Calculated properties

crystal	space group	experiment	theory	remark	result
MnRuAl	P3m1	-	r2SCAN	-	maximum magnetic moment on an individual atom 3.50 μB; μ0M 0.05 T; Fermi-level spin polarization magnitude 52 %; ferromagnetic stabilization energy relative to the lowest competing magnetic order -149 meV per magnetic atom
Ti₂Ni	#65	-	r2SCAN	-	maximum magnetic moment on an individual atom 0.31 μB; μ0M 0.00 T; Fermi-level spin polarization magnitude 0.0 %; ferromagnetic stabilization energy relative to the lowest competing magnetic order -4 meV per magnetic atom
Mn2Pd4ZnGa	Cmmm	-	PBE	-	maximum magnetic moment on an individual atom 3.84 μB; μ0M 0.00 T; Fermi-level spin polarization magnitude 0.0 %; ferromagnetic stabilization energy relative to the lowest competing magnetic order -109 meV per magnetic atom
Ba₅Ge₂Bi	#140	-	r2SCAN	-	maximum magnetic moment on an individual atom 0.05 μB; μ0M 0.04 T; Fermi-level spin polarization magnitude 58 %; ferromagnetic stabilization energy relative to the lowest competing magnetic order 35 meV per magnetic atom
Ca₄GdO(BO₃)₃	#8	-	PBE	-	maximum magnetic moment on an individual atom 6.78 μB; μ0M 0.00 T; ferromagnetic stabilization energy relative to the lowest competing magnetic order -3 meV per magnetic atom
Ni₅O₆	#123	-	r2SCAN	-	maximum magnetic moment on an individual atom 1.72 μB; μ0M 0.00 T; Fermi-level spin polarization magnitude 0.0 %; ferromagnetic stabilization energy relative to the lowest competing magnetic order -107 meV per magnetic atom
Y₂Fe₃Os	#166	-	PBE	-	maximum magnetic moment on an individual atom 2.07 μB; μ0M 0.63 T; Fermi-level spin polarization magnitude 5 %; ferromagnetic stabilization energy relative to the lowest competing magnetic order 40 meV per magnetic atom
MnPdGe	P-62m	net moment = 1.17 μB/atom (at 6 K)	r2SCAN	-	maximum magnetic moment on an individual atom 3.90 μB; μ0M 0.92 T; Fermi-level spin polarization magnitude 1 %; ferromagnetic stabilization energy relative to the lowest competing magnetic order 9 meV per magnetic atom
V5OF8	Immm	-	r2SCAN+U	the magnetic order is undecided	maximum magnetic moment on an individual atom 2.28 μB; μ0M 0.20 T; ferromagnetic stabilization energy relative to the lowest competing magnetic order -69 meV per magnetic atom
CrWCl₄F₂	#83	-	r2SCAN+U	-	maximum magnetic moment on an individual atom 2.59 μB; μ0M 0.00 T; ferromagnetic stabilization energy relative to the lowest competing magnetic order -35 meV per magnetic atom
VFe2Ru	F-43m	-	r2SCAN	-	maximum magnetic moment on an individual atom 3.04 μB; μ0M 1.12 T; Fermi-level spin polarization magnitude 34 %; ferromagnetic stabilization energy relative to the lowest competing magnetic order 88 meV per magnetic atom
RbMn₂AsS	#63	-	r2SCAN+rVV10	-	maximum magnetic moment on an individual atom 3.90 μB; μ0M 0.00 T; ferromagnetic stabilization energy relative to the lowest competing magnetic order -496 meV per magnetic atom